According to r²SCAN+rVV10, monoclinic OsSb₂O₇ [Pc] has a formation energy of -1.32 eV/atom.

According to DFT (r2SCAN), orthorhombic Zn₂Tb [Imma] has a formation energy of -0.45 eV/atom.

According to DFT (r2SCAN), tetragonal TaN (tantalum nitride) [I4₁md] has a formation energy of -1.30 eV/atom. When TaN (phase not stated) is measured, the formation enthalpy is -58.2 kcal/mol, or -1.26 eV/atom (298 K).

According to DFT (r2SCAN), triclinic UCa₄K₂Si₄O₁₆ [P-1] has a formation energy of -3.17 eV/atom.

According to MACE-MPA-0 (a learned potential that was trained on PBE), at its own relaxed structure and not DFT's, orthorhombic Au₃Ho [Pmmn] has a formation energy of -0.72 eV/atom.

According to DFT (r2SCAN), orthorhombic LiNaC₁₂ [Pmmm] has a formation energy of 0.01 eV/atom.

At the DFT (r2SCAN) level, monoclinic AlScY₂O₆ [P2₁/c] shows a formation energy of -3.73 eV/atom.

According to TM, Sc3Pd2Ga3Si [P-62m] has a formation energy of -0.77 eV/atom.

According to DFT (r2SCAN), Zr6MnCu [I4/mmm] has a formation energy of 0.01 eV/atom.

According to DFT (r2SCAN), rhombohedral ZnPt₂Ba [R-3m] has a formation energy of -0.73 eV/atom.

At the r²SCAN+rVV10 level, monoclinic AgCuRbFrTe₂ [C2/m] shows a formation energy of -0.69 eV/atom.

According to DFT (LDA), orthorhombic SnO₂ (tin dioxide) [Pnma] (remark: doubtful: it includes the strain energy of another functional's geometry) has a formation energy of -1.86 eV/atom. Measurements on SnO2 (rutile, P42/mnm) find a formation enthalpy of -138.8 kcal/mol.

According to DFT (r2SCAN), orthorhombic Re₂W₂PbO₁₂ [Fmmm] has a formation energy of -1.93 eV/atom.

According to DFT (r2SCAN), Ba3Sn2 [P4/mbm] has a formation energy of -0.71 eV/atom.

At the DFT (LDA) level, hexagonal Ni₃Ce₇ [P6₃mc] (remark: it relaxed far from the starting structure) shows a formation energy of -0.10 eV/atom.

According to DFT (r2SCAN), Ba6Bi6O17 [Immm] has a formation energy of -1.96 eV/atom.

According to r²SCAN+rVV10, monoclinic PtPdBr₅ [C2/m] has a formation energy of -0.28 eV/atom.

According to DFT (PBEsol), orthorhombic BeMg₃SeTe₃ [Pmm2] has a formation energy of -0.77 eV/atom.

At the hybrid DFT (HSE06) level, rhombohedral FeLa₂MgO₆ [R-3] shows a formation energy of -2.78 eV/atom.

According to DFT (r2SCAN), rhombohedral Ru₃VNbGe₂ [R3m] (1/1 SL) has a formation energy of -0.47 eV/atom.

At the HSE06+D3 level, cubic La₂Zr₂O₇ (lanthanum zirconate) [Fd-3m] shows a formation energy of -3.71 eV/atom. As measured, La2Zr2O7 (Fd-3m) has a formation enthalpy of -4102 kJ/mol, or -3.865 eV/atom (powder, 298 K, high-temperature oxide melt drop solution calorimetry).

At the r²SCAN+rVV10 level, monoclinic TiPtF₇ [C2/c] shows a formation energy of -2.64 eV/atom.

According to DFT (r2SCAN), tetragonal NiMgLaGe₂ [P4/nmm] has a formation energy of -0.72 eV/atom.

At the RPA@r²SCAN level, Nb2Ga [I4/mmm] shows a formation energy of -0.25 eV/atom.

At the PET-OMat-S (machine-learned potential) level, tetragonal Mo₂WSiN₂ [P4mm] shows a formation energy of -0.16 eV/atom.

According to OFR2, tetragonal Au₂Er [I4/mmm] has a formation energy of -0.93 eV/atom.

At the DFT (r2SCAN) level, trigonal V₄Nb₂O₉ [P3c1] shows a formation energy of -2.60 eV/atom.

According to OFR2, rhombohedral W₅Ta₂ [R-3m] has a formation energy of -0.10 eV/atom.

According to hybrid DFT (HSE06), rhombohedral Cd₂Pb₃Te₅ [R-3m] has a formation energy of -0.43 eV/atom.

According to r²SCAN+rVV10, rhombohedral GeSe (germanium selenide) [R-3m] has a formation energy of -0.24 eV/atom. Experimentally, GeSe (Pnma) has a formation enthalpy of -50.3 kJ/mol (298.15 K).

At the DFT (r2SCAN) level, HfW2Si2C5 [R3m] shows a formation energy of 0.17 eV/atom.

According to r²SCAN+U, Li2FePuO6 [R3] has a formation energy of -2.13 eV/atom.